DFT (r2SCAN) run on Ca2PdZn3Ga4 (P-4m2) finished: hyperbolic bandwidth = 0.00 eV, average interband ε₂ between 800 and 2500 nm = 31
r²SCAN+U run on AcMn3Cr4O12 (Im-3) finished: C11 = 391 GPa, C12 = 124 GPa, C44 = 101 GPa
DFT (r2SCAN) run on hexagonal AgCaLa (No. 189) finished: net magnetic moment μ = 0.27 μ_B/atom
DFT (r2SCAN) run on orthorhombic GePtY (No. 62) finished: ρ × λ (worst axis) = 25.7 ×10⁻¹⁶ Ω m²
r²SCAN+rVV10 run on NbICl3 (Immm), (103) surface finished: γ_surf = 0.29 J m-2
r²SCAN+rVV10 run on orthorhombic O4RbRe (No. 62) finished: shear modulus μ = 11 GPa, Young modulus = 29 GPa
DFT (r2SCAN) run on Y2Ru5GeB2 (P4/mbm) finished: interband part of Im ε(ω) at a photon energy of 3 eV = 15, interband part of Im ε(ω) at a photon energy of 5 eV = 11
DFT (r2SCAN) run on monoclinic BaCuNaO2 (No. 13) finished: E_hull = 35 meV/atom, cohesive energy (E_coh) = 4.27 eV/atom, crystallographic density Dx = 5.06 g/cm^3
PET-MAD-S 1.6+D3(BJ) (machine-learned potential) run on B3P2Sb (Imm2), Ge substituting for B (next to 3 P and 1 Sb), 1 in 27 finished: substitution energy E_sub = 1.43 eV
DFT (r2SCAN) run on orthorhombic Bi2CdGeO6 (No. 60), at a temperature of 300 K finished: lattice thermal conductivity = 0.97 W/mK, κ_lat without phonon-isotope scattering = 0.98 W/mK, phonon thermal conductivity κph in grains of size 100 nm = 0.93 W/mK, thermal diffusivity of the lattice = 0.44 mm²/s, volumetric specific heat at constant volume = 2.23 MJ/(m³ K), Cv-weighted anharmonic phonon linewidth as % of frequency = 6.2
DFT (r2SCAN) run on hexagonal BKO3Sr (No. 194) finished: abs(CQ) for Sr = 35.5 MHz, highest ν_NQR(Sr) = 5.92 MHz, boron electric field gradient (Vzz) = 2.71 ×10²¹ V/m², B quadrupolar asymmetry parameter ηQ = 0.00, abs(CQ) for B = 2.66 MHz, highest ν_NQR(B) = 1.33 MHz
DFT (r2SCAN) run on nitratine (NNaO3) finished: sodium electric field gradient (Vzz) = -0.165 ×10²¹ V/m², Na quadrupolar asymmetry parameter ηQ = 0.00, abs(CQ) for Na = 0.416 MHz, highest ν_NQR(Na) = 0.208 MHz, nitrogen electric field gradient (Vzz) = -0.20 ×10²¹ V/m², N quadrupolar asymmetry parameter ηQ = 0.00
r²SCAN+rVV10 run on monoclinic C16H10AuN6NaS6 (No. 14) finished: average partial charge on sodium by Bader partitioning = 0.89 e, average partial charge on gold by Bader partitioning = 0.39 e, average partial charge on carbon by Bader partitioning = 0.22 e, average partial charge on nitrogen by Bader partitioning = -1.38 e, average partial charge on hydrogen by Bader partitioning = 0.09 e, average partial charge on sulfur by Bader partitioning = 0.41 e
hybrid DFT (HSE06) run on trigonal F6NaVZn (No. 163) finished: calculated minimum direct energy gap = 3.72 eV
r²SCANh run on Ba4Sm4Zn4Mn2Fe2O21 (P-4m2) finished: volume = 12.7 Å³/atom
hybrid DFT (HSE06) run on monoclinic FN2Rb2 (No. 12) finished: calculated minimum direct energy gap = 1.64 eV
DFT (r2SCAN) run on tetragonal Hf5NbSi4 (No. 83) finished: unscreened plasma frequency = 3.74 eV, Fermi velocity vF (rms) = 4.25 ×10⁵ m/s, product of resistivity and mean free path = 15.4 ×10⁻¹⁶ Ω m², lowest plasma frequency ωp = 3.68 eV, highest plasma frequency ωp in any direction = 3.77 eV, ρ × λ (best axis) = 15.0 ×10⁻¹⁶ Ω m²
DFT (r2SCAN) run on cubic TeZn (No. 216) finished: volume = 28.6 Å³/atom; vs experiment: volume 28.22 Å³/atom (diffraction)
DFT (r2SCAN) run on trigonal K3O9PdPu2 (No. 164) finished: unsigned on-site spin magnetic moment (Pd, w/ SOC) = 0.37 Bohr magnetons, unsigned on-site spin magnetic moment (Pu, w/ SOC) = 2.06 Bohr magnetons, net spin magnetic moment including spin–orbit interaction = 4.67 μB per formula unit
phonons at Γ and the response to a field (r²SCAN+rVV10) run on orthorhombic NbRbSe3 (No. 19), temperature: 600, bands: hse06, carriers: electrons, doping: 19 finished: low-frequency dielectric constant used as input to AMSET = 24.4, polar phonon effective energy ħω_eff = 17 meV
PBEsol+D3 run on tetragonal CGeSi2 (No. 122) (remark: doubtful: it includes the strain energy of another functional's geometry) finished: E_f = 0.12 eV/atom
DFT (r2SCAN) run on cubic GaIrPdSc (No. 216) finished: CIELAB lightness = 70, CIE a* = 1, b* coordinate in CIELAB colour space = 3, C*ab = 3
DFT (r2SCAN) run on cubic Rh3Ti5 (No. 229) finished: bare intraband plasma frequency ħω_p = 3.62 eV, energy of the lowest plasmon mode = 10.32 eV, plasmonic quality factor −ε1/ε2 at 633 nm = 0.56, solar-weighted absorptance of an optically thick sample = 35 %, visible light transmittance of a 10 nm film = 24 %, average interband ε₂ between 800 and 2500 nm = 59
DFT (r2SCAN) run on hexagonal Ga3OTi5 (No. 193) finished: E_f = -1.07 eV/atom
DFT (r2SCAN) run on triclinic AlGaMo (No. 1) finished: bare intraband plasma frequency ħω_p = 1.86 eV, minimum unscreened plasma energy over polarizations = 1.65 eV, energy of the lowest plasmon mode = 18.47 eV, solar-weighted absorptance of an optically thick sample = 49 %, visible light transmittance of a 10 nm film = 21 %, hyperbolic bandwidth = 0.00 eV
r²SCAN+rVV10 run on Cs5AgI4 (I4/mmm) finished: E_hull = 83 meV/atom, cohesive energy (E_coh) = 2.65 eV/atom, crystallographic density Dx = 3.81 g/cm^3, SOC-corrected formation energy = -1.348 eV/atom
DFT (r2SCAN) run on Ti2W (P-3m1) finished: shortest Ti–W bond length = 2.72 Å
DFT (r2SCAN) run on orthorhombic NiRhW (No. 44) finished: E_f = -0.14 eV/atom
DFT (r2SCAN) run on monoclinic BaCaCoN2 (No. 12), at a temperature of 300 K finished: cubic anharmonic force as a percentage of the harmonic force at classical thermal displacements = 24, % of heat-carrying phonon scattering from 4ph processes = 5, percent of lattice heat conduction due to interband phonon tunneling = 3
r²SCAN+rVV10 run on tetragonal Co2La2S5 (No. 115) finished: volume = 22.3 Å³/atom
hybrid DFT (HSE06) run on SiO2 (P6322), Sb substituting for Si, 1 in 12 finished: calculated maximum bandgap in the neighbourhood of the Fermi energy = 3.052 eV, calculated highest occupied to lowest unoccupied eigenvalue gap = 1.806 eV, M_tot per cell = 1 Bohr magnetons, highest spin moment of any atom = 0.389 Bohr magnetons; vs experiment: undoped SiO2 (phase not stated): band gap 9.0 eV (300 K)
r²SCAN shifted to the HSE06 gap run on orthorhombic Nd3O7Re (No. 63) (remark: 4f levels left out) finished: calculated absorption threshold measured from the band-gap energy = 0.13 eV, photon energy at which the direct absorption coefficient reaches 10 μm⁻¹ = 2.82 eV, absorption coefficient at 589 nm from direct transitions = 0.63 per μm, ideal solar cell efficiency for a 0.5 μm thick absorber with direct absorption only = 18.2 %